First-principles data

SnCd4Se5 (space group I-4) was studied in HSEsol, where its calculated smallest direct gap equals 2.027 eV.

tetragonal SiS2 (space group I-42d) (+1.12% shear strain between [110] and [001]) was studied in hybrid DFT (HSE06), where its calculated smallest direct gap equals 4.352 eV.

AgAlSe2 (space group P-4m2) (+1.5% biaxial strain in the (001) plane, other dimensions held) was studied in DFT (r2SCAN), where its calculated smallest direct gap equals 1.193 eV. Experimentally, unstrained AgAlSe2 (I-42d) has a band gap of 2.7 eV (powder, diffuse reflectance).

Within hybrid DFT (HSE06), the (110) face of ordered Sr0.5Ca0.5O (space group P4/mmm) (17.4 Å film) is found to have a calculated smallest direct gap of 3.670 eV.

Within rVV10, γ-tellurium(IV) oxide (-1% uniaxial strain along [001]) (remark: doubtful: it relaxed to a cell whose proportions differ from the given one's by over 8%) is found to have a calculated smallest direct gap of 2.960 eV. In the lab, unstrained TeO2 (alpha-TeO2 (paratellurite), P41212) shows a smallest direct gap of 3.79 eV (powder, diffuse reflectance spectroscopy).

Within hybrid DFT (HSE06), SrMo2O4 (space group I41/amd) is found to have a calculated smallest direct gap of 2.427 eV, a hole effective mass (harmonic mean over directions) of 1.406 m0 and a maximum local spin moment of 1.838 μB.

InGa2N3 (space group P3m1) (+2.4% biaxial strain in the (0001) plane) was studied in ωB97X, where its calculated smallest direct gap equals 6.112 eV.

Within DFT (r2SCAN), Ga3PAsSb (space group Cmc21) is found to have a calculated smallest direct gap of 0.708 eV.